formula & symmetry & case & method & theoretical band gap [eV] & experiment \\
\hline
orthorhombic AgInS2 & - & - & an optimally tuned hybrid with spin-orbit coupling & 1.91 & band gap = 1.98 eV (300 K, polarized electroreflectance) \\
ZrHfSnSe6 & #156 & - & HSE & 1.07 & - \\
LiSr4CuSe2F6 & P-4m2 & - & HSE & 3.26 & - \\
Mg2Al2Se5 & #164 & - & HSE & 2.14 & - \\
BaLa2HfO6 & #146 & - & r²SCAN & 4.42 & - \\
SrNbNO2 & P4mm & +4.5% shear strain between [100] and [001] & r²SCAN & 2.05 & unstrained SrNbNO2 (phase not stated): band gap = 1.8 eV \\
C16H14BrNO2 & #4 & - & r²SCAN+rVV10 & 3.85 & - \\
BaMnTcO6 & #149 & - & HSE & 1.98 & - \\
AgMg2GaSe4 & #121 & - & WC & 1.26 & - \\
NiBi2 & #12 & at 1.5 GPa & HSEsol & 0.00 & - \\
C16H13ClO3S & #2 & - & HSE & 3.95 & - \\
Ba2Mg(BO3)2 & #166 & - & HSE & 6.72 & - \\
Nb2CrCN2 & #6 & - & HISS & 0.00 & - \\
RhIrPd & #164 & - & HSE & 0.00 & - \\
CsLi2TaS4 & #121 & - & HSE & 3.43 & - \\
zinc-blende AlAs & F-43m & - & r²SCAN & 1.81 & band gap = 2.16 eV (cubic, indirect) \\